formula	symmetry	functional	result	measured
ZrGa₃	I4/mmm, #139	r2SCAN with the coupling to phonons	Sommerfeld coefficient γ in r2SCAN 3.18 mJ/(mol K²)	ZrGa3 (tetragonal, I4/mmm): Sommerfeld coefficient 2.5 mJ/(mol K²)
ilmenite-type NiTiO₃	-	r2SCAN+U	vibrational entropy (50 K) 2.5 J/(mol K); vibrational entropy (100 K) 14.0 J/(mol K); vibrational entropy (200 K) 49.0 J/(mol K); vibrational entropy (298 K) 82.0 J/(mol K); vibrational entropy (600 K) 156.5 J/(mol K); vibrational entropy (1000 K) 217.0 J/(mol K)	standard entropy 90.9 J/(mol K) (polycrystal, 298.15 K, heat-pulse calorimetry)
LaNb₂Os₂	I4/mmm, #139	r²SCAN	energy above hull 0.0 meV/atom; cohesive energy 6.88 eV/atom; states at Fermi level 0.62 per eV per atom; unenhanced Sommerfeld coefficient 7.35 mJ/(mol K²); density 11.09 g/cm³; formation energy with spin-orbit coupling -0.273 eV/atom	-
CoIr₆Zn	C2/m, #12	r²SCAN	energy above hull 21 meV/atom; cohesive energy 6.16 eV/atom; states at Fermi level 0.65 per eV per atom; unenhanced Sommerfeld coefficient 12.32 mJ/(mol K²); density 19.28 g/cm³; formation energy with spin-orbit coupling -0.039 eV/atom	-